Simulation summary

Task: estimate the DFT (r2SCAN) result for BaPd5Au7 in Imm2.
Answer: CIE L* 77, a* 2, b* value 4 and chroma in the CIE L*a*b* colour space 5

Task: estimate the hybrid DFT (HSE06) result for Hf3S5Te in P3m1.
Answer: near-Fermi-level density of states (DOS, window half-width ≈ 0.2 eV) 0.148 states/eV per atom

Q: What does DFT (r2SCAN) give for MnNiRuAl in F-43m?
A: The ω_p is 1.90 eV, the root mean square (RMS) electron velocity on the Fermi surface is 3.06 ×10⁵ m/s, the ρλ is 51.4 ×10⁻¹⁶ Ω m² and the current spin polarisation P is -9 %.

Task: estimate the r2SCAN+rVV10 result for antimony-121 Mössbauer spectra of TlRb3Sb2 in Ibam.
Answer: Sb isomer shift δ (vs. InSb) 0.03 mm/s, antimony nuclear quadrupole coupling e²Qq 13.96 mm/s, principal component of the electric field gradient at the antimony site -31.8 ×10²¹ V/m² and Sb-site field-gradient asymmetry parameter 0.23

Q: What does r2SCAN+SOC give for ZnCa2PN in P21/m?
A: The intrinsic conductivity normalised by the scattering time τ along the axis of highest σ at 600 K is 0.00031 ×10¹⁸ per Ω m s, the intrinsic conductivity normalised by the scattering time τ along the axis of highest σ at 900 K is 0.025 ×10¹⁸ per Ω m s, the intrinsic conductivity per relaxation time σ/τ at 600 K along the second most conductive axis is 5.9e-05 ×10¹⁸ per Ω m s, the intrinsic conductivity per relaxation time σ/τ at 900 K along the second most conductive axis is 0.0045 ×10¹⁸ per Ω m s, the undoped conductivity-to-relaxation-time ratio in the third most conductive principal direction at 600 K is 4.4e-05 ×10¹⁸ per Ω m s and the undoped conductivity-to-relaxation-time ratio in the third most conductive principal direction at 900 K is 0.0032 ×10¹⁸ per Ω m s.

Task: estimate the DFT (r2SCAN) result for Ga2NiDy in Cmcm.
Answer: CIE L* 78, a* 5, b* value 7 and chroma in the CIE L*a*b* colour space 8

Task: estimate the hybrid DFT (HSE06) result for W on the Nb site (3-fold site) in CuNb2CS2 in P3m1 (site fraction 1/8).
Answer: near-Fermi-level density of states (DOS, window half-width ≈ 0.4 eV) 0.208 states/eV per atom

Q: What does MACE-MPA-0 (machine-learned potential) give for MgAsP in C222 (+2.25% shear deformation between [001] and [010])?
A: The energy relative to the unstrained structure is 0.695 meV atom⁻¹ and the tangential stress is 0.435 GPa.

Task: estimate the r2SCAN+U shifted to the HSE06 gap result for V3ZrBa4O12 in C2.
Answer: calculated absorption onset energy minus bandgap 0.31 eV, photon energy at which the direct absorption coefficient reaches 10 μm⁻¹ 2.91 eV, α_direct at λ = 589 nm 0.00 per μm and theoretical maximum power conversion efficiency of a 0.5 μm thick solar cell from direct absorption 9.1 %

Q: What does DFT (r2SCAN) give for a small electron polaron in Sr-hardystonite (strontium zinc silicate) (remark: no self-trapped carrier was found)?
A: The polaron binding energy is 0.00 eV.

Q: What does DFT (r2SCAN) give for TbAsS in Pnma?
A: The average Tb Bader charge is 1.86 e, the average As Bader charge is -0.54 e and the average S Bader charge is -1.32 e.

Q: What does r2SCAN+rVV10 give for C8H14O4 in P21/c?
A: The hole effective mass at 27° from [101] is 18 m₀ and the hole effective mass along the b axis is 35 m₀.

Task: estimate the vdW-DF-cx result for AuAgTe4 in P2/c.
Answer: incompressibility 41 GPa
As measured, it has a bulk modulus of 41.1 GPa (low-pressure monoclinic P2/c, single crystal, 300 K, high-pressure XRD).

Q: What does r2SCAN+rVV10 give for PaHSeCl in R3m?
A: The saturation magnetisation μ_0M_s is 0.14 T and the spin polarization at E_F is 100 %.

Q: What does hybrid DFT (HSE06) give for Co9TiTa2 in P-3m1 (+3% biaxial strain parallel to (0001), zero out-of-plane strain)?
A: The near-Fermi-level density of states (DOS, window half-width ≈ 0.4 eV) is 0.272 states/eV per atom, the energy relative to the unstrained structure is 38.79 meV atom⁻¹ and the average in-plane normal stress (+ tensile, − compressive) is 16.89 GPa.

Q: What does r2SCAN+rVV10 give for phosphorus pentasulfide in C2/c?
A: The P 3p orbital occupancy per atom is 2.8, the S 3p orbital occupancy per atom is 4.4 and the VBM-referenced center of mass of the occupied S 3p partial DOS is -2.80 eV.

Q: What does DFT (r2SCAN) give for AlSr2O3F in P4/nmm?
A: The percent a-axis strain at 1% volumetric strain is 0.29 and the relative change in cell parameter c (%) for a relative volume change of 1% is 0.43.

Q: What does DFT (r2SCAN) give for Cd8Pd4Li in I4/mmm?
A: The shear modulus G is 30 GPa and the modulus of elasticity in tension is 81 GPa.

Q: What does DFT (r2SCAN) give for PdBiSbO6 in P312?
A: The stiffness coefficient c11 is 270 GPa, the stiffness coefficient c12 is 135 GPa, the stiffness coefficient c13 is 108 GPa, the stiffness coefficient c33 is 170 GPa, the stiffness coefficient c44 is 74.1 GPa and the stiffness coefficient c15 is 17.1 GPa.

Q: What does hybrid DFT (HSE06) give for Fe3CrV2(PO4)6 in P1?
A: The max. abs. magnetic moment per Fe atom (within atomic spheres) is 4.02 Bohr magnetons, the max. abs. magnetic moment per Cr atom (within atomic spheres) is 2.39 Bohr magnetons and the max. abs. magnetic moment per V atom (within atomic spheres) is 1.60 Bohr magnetons.

Task: estimate the DFT (r2SCAN) result for Sr2Zn2P3 in C2/m.
Answer: formation energy -0.95 eV atom⁻¹

Task: estimate the DFT (r2SCAN) result for Zn2AgMg4 in R-3m.
Answer: Ag 4d orbital occupancy per atom 9.9, occupied Ag 4d band center relative to the Fermi level -5.55 eV, Zn 3d orbital occupancy per atom 10 and occupied Zn 3d band center relative to the Fermi level -7.67 eV

Task: estimate the DFT (r2SCAN) result for Tb3ONSe2 in C2/m (evaluated at temperature T = 300 K).
Answer: median speed of the phonons responsible for heat conduction along the hardest heat-flow direction 1.5 km s⁻¹ and median τ_ph (heat carriers, lowest-κ direction) 19 ps

Task: estimate the r2SCAN+rVV10 result for Fr2PbTe2 in Ibam.
Answer: mean atomic volume 51.4 Å³ per atom